{"formula": "CsAsSTe", "sg": "R3m", "xc": "hybrid DFT (HSE06)", "mean atomic volume [Å3/atom]": 30.3}
{"formula": "Al₄NP₂As", "sg": "P4̄m2, no. 115", "xc": "DFT (r2SCAN)", "mean atomic volume [Å3/atom]": 17.9}
{"formula": "VMo₇", "sg": "P4/mmm, no. 123", "xc": "DFT (r2SCAN)", "mean atomic volume [Å3/atom]": 15.3}
{"formula": "Zr₃BN₅", "sg": "P3, no. 143", "xc": "DFT (r2SCAN)", "mean atomic volume [Å3/atom]": 13.7}
{"formula": "Ca₆In₂NS", "sg": "Fm3̄m, no. 225", "xc": "r²SCAN+rVV10", "mean atomic volume [Å3/atom]": 26.7}
{"formula": "MgZn3Al12", "sg": "P4/mmm", "xc": "DFT (r2SCAN)", "mean atomic volume [Å3/atom]": 16.1}
{"formula": "Zn2TeS", "sg": "P-4m2", "xc": "HSE06+D3", "mean atomic volume [Å3/atom]": 23.2}
{"formula": "Ba2AgAu4In3", "sg": "P-4m2", "xc": "DFT (r2SCAN)", "mean atomic volume [Å3/atom]": 26.1}
{"formula": "BaSi2", "sg": "P6/mmm", "experiment": "volume 26.87 Å³/atom (diffraction)", "xc": "DFT (r2SCAN)", "mean atomic volume [Å3/atom]": 25.2}
{"formula": "Ca8BiAs5", "sg": "I-4", "xc": "r²SCAN+rVV10", "mean atomic volume [Å3/atom]": 26.1}
{"formula": "Na₄UMo₄O₁₆", "sg": "I4₁/a, no. 88", "xc": "r²SCAN+U", "mean atomic volume [Å3/atom]": 15.1}
{"formula": "Ag3PuI2Cl6", "sg": "C2/m", "xc": "r²SCAN+U", "mean atomic volume [Å3/atom]": 28.9}
{"formula": "Li₂Mg₂Si₄O₁₁", "sg": "P1̄, no. 2", "xc": "DFT (r2SCAN)", "mean atomic volume [Å3/atom]": 10.7}
{"formula": "C18H4F10N2O", "sg": "P1", "experiment": "volume 12.02 Å³/atom (293 K, diffraction)", "xc": "r²SCAN+rVV10", "mean atomic volume [Å3/atom]": 11.0}
{"formula": "Ac₅Ni₆Rh₄B₁₀C₅", "sg": "I4/mmm, no. 139", "xc": "DFT (r2SCAN)", "mean atomic volume [Å3/atom]": 12.8}
{"formula": "SrMoF₆", "sg": "R3̄, no. 148", "xc": "r²SCAN+U", "mean atomic volume [Å3/atom]": 17.3}
{"formula": "Hf₂FePd", "sg": "P4/mmm, no. 123", "xc": "DFT (r2SCAN)", "mean atomic volume [Å3/atom]": 17.1}
{"formula": "Zr12AgAl3", "sg": "P4/mmm", "xc": "DFT (r2SCAN)", "mean atomic volume [Å3/atom]": 21.0}
{"formula": "Tl₃Mn₂I₈", "sg": "C2/m, no. 12", "xc": "r²SCAN+U+rVV10", "mean atomic volume [Å3/atom]": 41.6}
{"formula": "ordered Cd₀.₂₅Hg₀.₂₅Zn₀.₅Se", "sg": "P3m1, no. 156", "xc": "DFT (PBEsol)", "mean atomic volume [Å3/atom]": 25.3}
{"formula": "I-Cu₂WSe₄", "xc": "r²SCAN+rVV10", "mean atomic volume [Å3/atom]": 23.5}
{"formula": "Sc₃GaO₆", "sg": "Ia3̄, no. 206", "xc": "hybrid DFT (HSE06)", "mean atomic volume [Å3/atom]": 11.4}
{"formula": "Po", "sg": "P3₂21, no. 154", "experiment": "Po (Pm-3m): volume 37.43 Å³/atom (283 K, diffraction)", "xc": "DFT-LDA", "remark": "doubtful: it relaxed to a cell whose proportions differ from the given one's by over 8%", "mean atomic volume [Å3/atom]": 35.9}
{"formula": "In₂V₂O₇", "sg": "Fd3̄m, no. 227", "xc": "r²SCAN+U", "mean atomic volume [Å3/atom]": 10.8}